Calculated properties

Compound & Space group & Case & Method & Result & lab value \\
\hline
tetragonal PbTiO3 & P4mm & - & r2SCAN & V/N 13 Å3/atom & volume 12.68 Å³/atom (298 K, diffraction) \\
Zr2B2Bi & P-6m2 & - & r2SCAN & computed bandgap 0.0 eV & - \\
xenotime YPO₄ & I4₁/amd & - & HSE06 & computed minimum direct band gap 8.08 eV & optical gap 8.55 eV (powder, 7 K, exciton peak in VUV luminescence excitation spectrum) \\
calcite-type FeBO3 & R-3c & spins alternating (0001) planes & PBEsol & highest spin moment of any atom 3.676 Bohr magnetons; ΔE relative to the FM-initialized calculation -285.5 meV per Fe atom & FeBO3 (R-3c): ordered moment 4.7 μB (for Fe, 77 K) \\
α-BeSO₄ & - & -1.2% (001) biaxial strain & PBEsol & transverse wave speed c_T in a polycrystalline solid 3.690 km/s; Debye characteristic temperature from elastic data 531.3 K & - \\
Zn₂CaAs₂ & P3̄m1 & - & PET-MAD-S 1.6 (machine-learned potential) & orientation-averaged phonon thermal conductivity at 300 K 4.479 W/(m K); phonon thermal conductivity perpendicular to the c-axis at 300 K 5.046 W/(m K); c-axis lattice thermal conductivity at 300 K 3.346 W/(m K); mean phonon thermal conductivity κ_ph at 300 K, excluding phonon-isotope scattering 4.529 W/(m K) & - \\
barite-type BeSrF₄ & - & - & r2SCAN & mass density 3.94 g/cm3; energy relative to the most stable decomposition products 13 meV atom⁻¹ & - \\
Cu2SO4 & Fddd & - & PBE & mass density 3.65 g/cm3; energy relative to the most stable decomposition products 28 meV atom⁻¹; cohesive energy E_c 4.08 eV atom⁻¹ & density 3.605 g/cm³ \\
Al₂ZnLi₂O₅ & P2₁ & - & r2SCAN & static relative permittivity 7 & - \\
TaTlN₂ & R3̄m & - & HSE06+D3 & magnetization M 0.0 μB/atom & - \\
Ru₂SrGe₂(001) & I4/mmm & - & r2SCAN & work function Φ 1.9 eV & - \\
Sn₂SrSb₂ & P3̄m1 & - & PBEsol & minimum optical phonon frequency ω_min at the Γ point (imaginary modes negative) 35.07 cm⁻¹ & - \\
CrRb₃F₆ & I4/mmm & - & PBEsol & highest spin moment of any atom 2.798 Bohr magnetons & - \\
GaAs & - & +2.4% strain applied along the [110] axis & r2SCAN & energy relative to the unstrained structure 4.651 meV atom⁻¹; uniaxial stress (tension positive) 2.682 GPa & - \\
szomolnokite (FeSO₄·H₂O) & C2/c & - & PBEsol & V/N 10 Å3/atom & volume 10.10 Å³/atom (113 K, diffraction) \\
CrVCdO₄ & Cmcm & - & PBE+U & highest spin moment of any atom 3.720 Bohr magnetons & - \\